PtBa2LiO6 [Fm-3m]; HSE06; calculated Eg (direct) 0.74 eV
Eu2SiSe4 [P21/m]; r²SCAN+rVV10; calculated Eg (direct) 0.21 eV
Sr2ZnSn2OS6 [P-421m]; PBEsol; calculated Eg (direct) 1.89 eV [lab value: band gap = 3.52 eV]
Ca4SnO5 [P21/c]; r2SCAN; calculated Eg (direct) 2.58 eV
KScSe2O6 [P63mc]; HSE06; calculated Eg (direct) 5.82 eV; calculated band-gap energy (incl. SOC) 5.82 eV [lab value: KScSe2O6 (Pnma): optical gap = 5.4 eV (298 K, UV-vis diffuse reflectance)]
C18H18Eu2N2O22 [P-1]; r²SCAN+rVV10; calculated Eg (direct) 0.50 eV
Mn2HgTlCl8 [P-1]; r²SCAN+U+rVV10; calculated Eg (direct) 0.19 eV; calculated band-gap energy (incl. SOC) 0.09 eV
LuNaPo2 [R-3m]; HSE06; calculated Eg (direct) 2.14 eV; calculated band-gap energy (incl. SOC) 0.72 eV; calculated direct band gap with SOC 1.23 eV
TaPuCe2N5 [Cmc21]; HSE06; calculated Eg (direct) 0.94 eV
MgRu2O8 [P1]; r²SCAN+rVV10; calculated Eg (direct) 0.19 eV
Y2TeSe2 [Immm]; HSE06; calculated Eg (direct) 2.60 eV
Cs2KSiF7 [P4/mbm]; HSE06; calculated Eg (direct) 7.65 eV